Calculated properties

HSE gives KV3O7 [C2/m] a theoretical E_g (direct) of 1.93 eV.

r²SCAN gives Mg4Pd2In5 [No. 10] a worst-axis resistivity scaling figure of merit ρ_0 × λ of 18.7 ×10⁻¹⁶ Ω m².

r²SCAN predicts that the (20-21) surface of ZrAsH [P-6m2] has a γ_surf of 1.58 J/m².

mBEEF predicts that FeNi [No. 51] (fixed FePd cell) has a total magnetic moment per atom of 1.91 μ_B/atom. Experimentally, unstrained FeNi (alloy, Fm-3m) has a saturation moment per atom of 1.64 μB (magnetic induction).

r²SCAN gives Mg2Pd4In3 [P-3m1] a V/N of 17.4 Å3/atom.

r²SCAN predicts that Sc4ZnGa [No. 11] has a theoretical energy band gap of 0.00 eV.

r²SCAN predicts that Zn2(BO3)(OH) [No. 4] has an electron occupation of the 2p subshell per oxygen atom of 5.2 and a VBM-referenced center of mass of the occupied O 2p partial DOS of -3.10 eV.

r²SCAN gives CaIn5 [Immm] a reflectivity at 450 nm of 83 %, a reflectivity at 550 nm of 83 %, a reflectivity at 633 nm of 84 % and a reflectivity at 650 nm of 84 %.

rVV10 predicts that HfSnPt2Se8 [P2/m] has a V/N of 24.3 Å3/atom.

r²SCAN gives SrRu2AsP [No. 107] an EFG tensor eigenvalue V_zz for Sr of -4.81 ×10²¹ V/m², an electric field gradient asymmetry η at the strontium nucleus of 0.00, a Sr quadrupolar coupling constant C_Q (absolute value) of 35.5 MHz, a max. NQR freq. (Sr) of 5.91 MHz, an EFG tensor eigenvalue V_zz for Ru of 4.95 ×10²¹ V/m² and an electric field gradient asymmetry η at the ruthenium nucleus of 0.38.

r²SCAN gives Na2Hg3S4 [No. 61] an energy above the hull (EAH) of 0.0 meV atom⁻¹, a cohesive energy per atom of 2.33 eV/atom, a theoretical density of 5.96 g cm⁻³ and a spin-orbit-corrected formation energy per atom of -0.635 eV/atom.

r²SCAN gives the (001) surface of CrIr3 [Pmmn] (9.3 Å film) a nearest-neighbor distance averaged over all atoms of 2.595 Å, a height difference between the highest and lowest nuclei in the film of 7.538 Å and a shortest nearest-neighbor distance of 2.561 Å.

HSE predicts that Mg2TeS [No. 8] has an E_form of -1.26 eV/atom.

HSE predicts that an oxygen-site vacancy in rutile TiO2 [No. 136] (remark: sensitive to the host's soft mode) has a trap level E_t − E_v (2+/+) of 3.02 eV, a trap depth E_c − E_t (2+/+) of 0.37 eV, a trap level E_t − E_v (+/0) of 3.17 eV and a trap depth E_c − E_t (+/0) of 0.22 eV.

PET-MAD-S 1.6 (machine-learned potential) gives InGa2B2P5 [No. 160] an E_form of -0.15 eV/atom.

r²SCAN predicts that Sc2ZrC2 [R-3m] has a C_abs/V of a small sphere in water (400–700 nm) of 17 μm²/μm³ and a C_abs/V of a small sphere in water (700–1350 nm) of 9.5 μm²/μm³.